At the DFT-r2SCAN level, famatinite-type In3GaAs4 (I-42m, #121) shows a lowest optical phonon frequency at Γ (imaginary shown as negative) of 58.45 cm^-1, an average linear thermal expansion coefficient at 300 K of 5.236 ppm/K, a mode-averaged Grüneisen parameter at T = 300 K of 0.655, a constant-pressure heat capacity at 300 K of 189.60 J/(mol K) and an entropy S at T = 298.15 K of 296.08 J/(mol K).
At the PET-OMAD-S (machine-learned potential) level, Ba5 S1 Se4 (Immm, #71) shows a lowest optical phonon frequency at Γ (imaginary shown as negative) of 45.95 cm^-1, an average linear thermal expansion coefficient at 300 K of 14.64 ppm/K, a mode-averaged Grüneisen parameter at T = 300 K of 1.470, a constant-pressure heat capacity at 300 K of 249.1 J/(mol K) and an entropy S at T = 298.15 K of 458.3 J/(mol K).
At the DFT-PBEsol level, Hf2 La2 O7 (C2/m, #12) shows a lowest optical phonon frequency at Γ (imaginary shown as negative) of 73.64 cm^-1, an average ε_∞ of 3.741, an average linear thermal expansion coefficient at 300 K of 0.327 ppm/K, a mode-averaged Grüneisen parameter at T = 300 K of 0.051, a constant-pressure heat capacity at 300 K of 222.1 J/(mol K) and an entropy S at T = 298.15 K of 266.3 J/(mol K). When Hf2 La2 O7 (Fd-3m) is measured, the linear thermal expansion coefficient is 8.76 10⁻⁶/K, the heat capacity is 229.4 J/(mol K) (298.15 K, adiabatic calorimetry) and the standard entropy is 246.9 J/(mol K) (298.15 K, adiabatic calorimetry).
According to DFT-PBEsol, C2 Si1 Ti1 (P3m1, #156) has a lowest optical phonon frequency at Γ (imaginary shown as negative) of 201.1 cm^-1, an average linear thermal expansion coefficient at 300 K of 2.158 ppm/K, a mode-averaged Grüneisen parameter at T = 300 K of 0.476, a constant-pressure heat capacity at 300 K of 64.20 J/(mol K) and an entropy S at T = 298.15 K of 52.08 J/(mol K).
At the PET-OMAD-S (machine-learned potential) level, Sr4SeTe3 (Cmmm) shows a lowest optical phonon frequency at Γ (imaginary shown as negative) of 49.62 cm^-1, an average linear thermal expansion coefficient at 300 K of 17.45 ppm/K, a mode-averaged Grüneisen parameter at T = 300 K of 1.667, a constant-pressure heat capacity at 300 K of 200.56 J/(mol K) and an entropy S at T = 298.15 K of 358.32 J/(mol K).
At the DFT-PBEsol level, Al1 In2 Sb3 (I-4m2, #119) shows a lowest optical phonon frequency at Γ (imaginary shown as negative) of 36.14 cm^-1, an average linear thermal expansion coefficient at 300 K of 4.704 ppm/K, a mode-averaged Grüneisen parameter at T = 300 K of 0.541, a constant-pressure heat capacity at 300 K of 142.86 J/(mol K) and an entropy S at T = 298.15 K of 244.38 J/(mol K).
According to PET-OMAD-S (machine-learned potential), Al1 Ga1 Ni2 (Fm-3m, #225) has a lowest optical phonon frequency at Γ (imaginary shown as negative) of 144.8 cm^-1, an average linear thermal expansion coefficient at 300 K of 16.16 ppm/K, a mode-averaged Grüneisen parameter at T = 300 K of 2.318, a constant-pressure heat capacity at 300 K of 95.44 J/(mol K) and an entropy S at T = 298.15 K of 123.92 J/(mol K).
According to DFT-PBEsol, Al2 La6 N1 O1 (Fm-3m, #225) has a lowest optical phonon frequency at Γ (imaginary shown as negative) of 41.34 cm^-1, an average linear thermal expansion coefficient at 300 K of 8.367 ppm/K, a mode-averaged Grüneisen parameter at T = 300 K of 1.151, a constant-pressure heat capacity at 300 K of 239.5 J/(mol K) and an entropy S at T = 298.15 K of 373.9 J/(mol K).
According to DFT-PBEsol, Zr3TaN (Pm-3m) has a lowest optical phonon frequency at Γ (imaginary shown as negative) of 131.0 cm^-1, an average linear thermal expansion coefficient at 300 K of 5.394 ppm/K, a mode-averaged Grüneisen parameter at T = 300 K of 1.282, a constant-pressure heat capacity at 300 K of 112.35 J/(mol K) and an entropy S at T = 298.15 K of 153.15 J/(mol K).
At the DFT-r2SCAN level, Pt3 W1 (P4/mmm, #123) shows a lowest optical phonon frequency at Γ (imaginary shown as negative) of 72.02 cm^-1, an average linear thermal expansion coefficient at 300 K of 8.075 ppm/K, a mode-averaged Grüneisen parameter at T = 300 K of 2.573, a constant-pressure heat capacity at 300 K of 100.20 J/(mol K) and an entropy S at T = 298.15 K of 156.48 J/(mol K).
According to DFT-PBEsol, MgPd2Al (Fm-3m) has a lowest optical phonon frequency at Γ (imaginary shown as negative) of 126.2 cm^-1, an average linear thermal expansion coefficient at 300 K of 13.30 ppm/K, a mode-averaged Grüneisen parameter at T = 300 K of 2.099, a constant-pressure heat capacity at 300 K of 95.48 J/(mol K) and an entropy S at T = 298.15 K of 127.96 J/(mol K).
At the PET-OMAD-S (machine-learned potential) level, Al5 Nb3 (Cmmm, #65) shows a lowest optical phonon frequency at Γ (imaginary shown as negative) of 116.0 cm^-1, an average linear thermal expansion coefficient at 300 K of 9.469 ppm/K, a mode-averaged Grüneisen parameter at T = 300 K of 1.583, a constant-pressure heat capacity at 300 K of 181.68 J/(mol K) and an entropy S at T = 298.15 K of 203.92 J/(mol K).